| Formula | Space group | System | Functional | Remark | Result |
|---|---|---|---|---|---|
| triclinic BiCuW<sub>2</sub>O<sub>8</sub> (bismuth copper tungsten oxide) | #2 | Sn substitutional on Bi | HSE06 | - | trap level E<sub>t</sub> − E<sub>v</sub> (+1/-1) 0.91 eV; trap depth E<sub>c</sub> − E<sub>t</sub> (+1/-1) 1.44 eV |
| Ca6Ni5O15 | P21 | at 600 K | r²SCAN+U | - | Λ<sub>median</sub> of heat-carrying phonons 8.9 nm; thermal-conductivity-weighted median phonon group velocity 3.4 km/s; thermal-conductivity-weighted median phonon lifetime 2.5 ps |
| tetragonal intermetallic CoLi<sub>7</sub> | #139 | - | r²SCAN | - | crystal density 1.237 g cm⁻³; average distance from each atom to its closest neighbor 2.816 Å; a 4.193 Å; unit cell dimension c 16.41 Å; average nearest-neighbor distance at the 12-coordinate Li site 2.964 Å |
| hexagonal intermetallic Mg<sub>3</sub>IrPd<sub>2</sub>In<sub>3</sub> | #189 | Mössbauer signal from 193Ir nuclei | r²SCAN | - | Ir IS vs. Ir metal -0.53 mm/s |
| tetragonal MgTl<sub>2</sub>SnTe<sub>4</sub> (magnesium thallium tin telluride) | #121 | - | PBEsol | - | theoretical electronic gap between occupied and empty levels 0.181 eV |
| orthorhombic ZrMn<sub>4</sub>Ge<sub>6</sub> (zirconium manganese germanide) | #42 | - | r²SCAN | - | C44 41.4 GPa; C55 53.3 GPa; C66 68.2 GPa |
| monoclinic GaTaO<sub>4</sub> (gallium tantalum oxide) | #12 | conduction-band electrons | r²SCAN with spin–orbit coupling | - | absolute Seebeck coefficient S(T = 900 K) at doping level N = 1e+18 cm⁻³ -730 μV/K; absolute Seebeck coefficient S(T = 900 K) at doping level N = 1e+19 cm⁻³ -532 μV/K; absolute Seebeck coefficient S(T = 900 K) at doping level N = 1e+20 cm⁻³ -335 μV/K; absolute Seebeck coefficient S(T = 900 K) at doping level N = 1e+21 cm⁻³ -154 μV/K |
| monoclinic Li<sub>4</sub>(O<sub>2</sub>)<sub>9</sub> | #14 | - | r²SCAN | - | B/G 2.84; longitudinal sound velocity 3.21 km/s; speed of sound (transverse waves) 1.57 km/s; Debye sound velocity v<sub>D</sub> 1.76 km/s; Debye temperature θ<sub>D</sub> 217 K; minimum phonon thermal conductivity 0.60 W/(m·K) |
| Cu₂MnGaTe₄ | I4̄2m | T/K = 300 | r²SCAN+rVV10 | - | Λ<sub>median</sub> of heat-carrying phonons 130 nm; thermal-conductivity-weighted median phonon group velocity 1.7 km/s; thermal-conductivity-weighted median phonon lifetime 71 ps |
| monoclinic CaPmReN<sub>4</sub> (calcium promethium rhenium nitride) | #11 | - | r²SCAN | - | b-axis hole effective mass 0.64 m_e; m<sub>h</sub>* (3° from c) 2.1 m_e; m* of holes at 3° from the normal to (100) 16 m_e |
| orthorhombic CsNaAg<sub>2</sub>I<sub>4</sub> (cesium sodium silver iodide) | #23 | - | r²SCAN+rVV10 shifted to the HSE06 gap | - | n(0) 1.95; ε<sub>∞</sub> 3.79; refractive index at 589 nm 2.02; long-wavelength refractive-index anisotropy 0.125; birefringence value (Δn) at λ = 589 nm 0.140; Abbe's number 17 |
| TiNbVW | F-43m | at 4.5 GPa | PBEsol | - | lowest zone-center optical phonon frequency (negative if imaginary) 174.4 1/cm |
| CuCo2GaTe4 | I-42m | - | r²SCAN | not the ground state; doubtful | ΔH<sub>f</sub> -0.01 eV per atom |
| orthorhombic intermetallic Ba<sub>2</sub>SrBi<sub>2</sub> | #36 | - | r²SCAN+rVV10 | - | B/G 2.01; longitudinal sound velocity 2.41 km/s; speed of sound (transverse waves) 1.32 km/s; Debye sound velocity v<sub>D</sub> 1.47 km/s; Debye temperature θ<sub>D</sub> 123 K; minimum phonon thermal conductivity 0.22 W/(m·K) |
| tetragonal BaPd<sub>4</sub>Ge<sub>4</sub> (barium palladium germanide) | #87 | - | r²SCAN | - | Bader volume averaged over Ba sites 27.8 Å3; Bader volume averaged over Pd sites 19.0 Å3; Bader volume averaged over Ge sites 19.1 Å3 |
| monoclinic intermetallic LaAu<sub>11</sub>Zn | #12 | - | r²SCAN | - | 450 nm reflectance 48 %; 550 nm reflectance 65 %; 633 nm reflectance 68 %; 650 nm reflectance 69 % |
| rhombohedral Al<sub>2</sub>CO | #166 | - | PBEsol | - | theoretical lowest direct bandgap 0.602 eV |
| monoclinic LiOsCl<sub>6</sub> (lithium osmium chloride) | #12 | neutral Li-on-Os antisite defect, supercell of 32 atoms | vdW-DF2 | - | net μ<sub>spin</sub> per cell 1 Bohr magnetons; highest spin magnetic moment among all atomic sites 1.811 Bohr magnetons |
| trigonal Tl<sub>2</sub>Se (thallium selenide) | #164 | (10-13)-oriented surface | r²SCAN+rVV10 | perhaps lowered by a distortion | γ<sub>surf</sub> 0.27 J m-2 |
| monoclinic YMo<sub>2</sub>N<sub>5</sub> (yttrium molybdenum nitride) | #15 | - | r²SCAN+rVV10 | - | energy above the lowest-energy combination of other phases -92 meV per atom |
| orthorhombic Cd<sub>3</sub>BeO<sub>4</sub> (cadmium beryllium oxide) | #31 | - | r²SCAN | signs depend on the cell's orientation | Pockels tensor component r<sub>33</sub> -3.95 pm/V; Pockels tensor component r<sub>13</sub> 3.64 pm/V; Pockels tensor component r<sub>51</sub> 3.26 pm/V; Pockels tensor component r<sub>42</sub> 2.95 pm/V; Pockels tensor component r<sub>23</sub> 2.77 pm/V |
| triclinic AgAlSi<sub>3</sub>O<sub>8</sub> | #2 | at a temperature of 300 K | r²SCAN | - | 50% quantile of the κ<sub>L</sub>-weighted phonon frequency distribution 198 1/cm; 90% quantile of the κ<sub>L</sub>-weighted phonon frequency distribution 575 1/cm |
| In6PuO12 | R-3 | - | r²SCAN | - | ΔH<sub>f</sub> -1.96 eV per atom |
| tetragonal intermetallic Ta<sub>2</sub>Mn<sub>3</sub>Al | #123 | -2.4% equibiaxial strain in (110) | PBEsol | - | N(E) within ~0.2 eV of E<sub>F</sub> 0.844 states/eV per atom; spin polarization around the Fermi energy -70.09 %; highest spin magnetic moment among all atomic sites 0.846 Bohr magnetons; energy difference ΔE with respect to the unstrained lattice 20.54 meV per atom; half-trace of the in-plane stress tensor (compression negative) -10.66 GPa |
| orthorhombic CaAlBO<sub>4</sub> | #62 | - | an estimate of Ce³⁺'s light (r²SCAN+U ΔSCF and a learned potential's force constants, scaled to measurement) | - | estimated Ce³⁺ 5d→4f emission energy 3.22 eV |
| double perovskite Sr<sub>2</sub>YRuO<sub>6</sub> | - | at a temperature of 600 K | r²SCAN | - | Λ<sub>median</sub> of heat-carrying phonons 11 nm; thermal-conductivity-weighted median phonon group velocity 3.0 km/s; thermal-conductivity-weighted median phonon lifetime 3.4 ps |
| ZrTi3Se8 | R-3m | - | r²SCAN+rVV10 | - | volume 23.6 A^3/atom |
| monoclinic ThRhH<sub>4</sub> (thorium rhodium hydride) | #11 | - | r²SCAN | - | DOS at E<sub>F</sub> with SOC 0.20 per eV per atom |
| Cs3ZnCl5 | I4/mcm | electrons | r²SCAN with spin–orbit coupling | - | peak relaxation-time-normalized power factor at 300 K 2.7 ×10¹⁰ W/(m K² s); peak relaxation-time-normalized power factor at 600 K 7.3 ×10¹⁰ W/(m K² s); peak relaxation-time-normalized power factor at 900 K 12 ×10¹⁰ W/(m K² s) |
| SrNiYTaO₆ | #216 | - | r²SCAN | - | volume 12.2 A^3/atom |
| monoclinic TiGe<sub>2</sub>O<sub>6</sub> | #15 | conduction-band electrons | HSE06 with spin–orbit coupling | - | absolute Seebeck coefficient S(T = 600 K) at doping level N = 1e+18 cm⁻³ -743 μV/K; absolute Seebeck coefficient S(T = 600 K) at doping level N = 1e+19 cm⁻³ -545 μV/K; absolute Seebeck coefficient S(T = 600 K) at doping level N = 1e+20 cm⁻³ -349 μV/K; absolute Seebeck coefficient S(T = 600 K) at doping level N = 1e+21 cm⁻³ -167 μV/K |
| tetragonal intermetallic V<sub>5</sub>IrPt<sub>4</sub> | #123 | - | r²SCAN | - | Bader volume averaged over V sites 9.7 Å3; Bader volume averaged over Ir sites 18.1 Å3; Bader volume averaged over Pt sites 18.6 Å3 |